DFT results

lithium carbonate [Cm, No. 8] was studied in r²SCAN, where its volume equals 9 Å³/atom. Experiment gives Li2CO3 (C2/c) a volume of 9.88 Å³/atom (diffraction).
wurtzite AlN [P63mc] (+2% biaxial strain in the (0001) plane) was studied in HSE06@PBE, where its calculated band gap equals 5.1 eV. When unstrained AlN (wurtzite, P63mc) is measured, the band gap is 6.28 eV (300 K).
palladium sulfide [P6_3/mmc, No. 194] (with the lattice vectors of NiS) was studied in PET-OMat-S (machine-learned potential) (remark: without LO-TO splitting), where its highest zone-center phonon frequency equals 322 cm-1. In the lab, unstrained PdS (tetragonal PdS, P42/m) shows a highest zone-centre phonon of 400.1 cm⁻¹ (ceramic, 10 K, Raman scattering).
magnesium pyrosulfate [P2_1/c, No. 14] was studied in r²SCAN, where its density equals 2.57 g/cm³, its energy above competing phases equals -69 meV/atom and its cohesive energy equals 4.54 eV/atom.
Within r2SCAN+rVV10, PdNa2F4 [P2_1/c, No. 14] is found to have a density of 4.07 g/cm³, an energy above competing phases of -23 meV/atom and a cohesive energy of 3.81 eV/atom.
Within non-SCC DFTB (tight binding), zinc-blende boron nitride (+0.5% (001) biaxial strain) is found to have a volume of 6 Å³/atom. When unstrained BN (F-43m) is measured, the volume is 5.91 Å³/atom (diffraction).
ScO(OH) [Pmn21] was studied in r2SCAN+rVV10, where its volume equals 9 Å³/atom.
The (100) surface of GaAl [Cmmm] (14.2 Å film) was studied in GGA-PBEsol, where its work function equals 4.2 eV.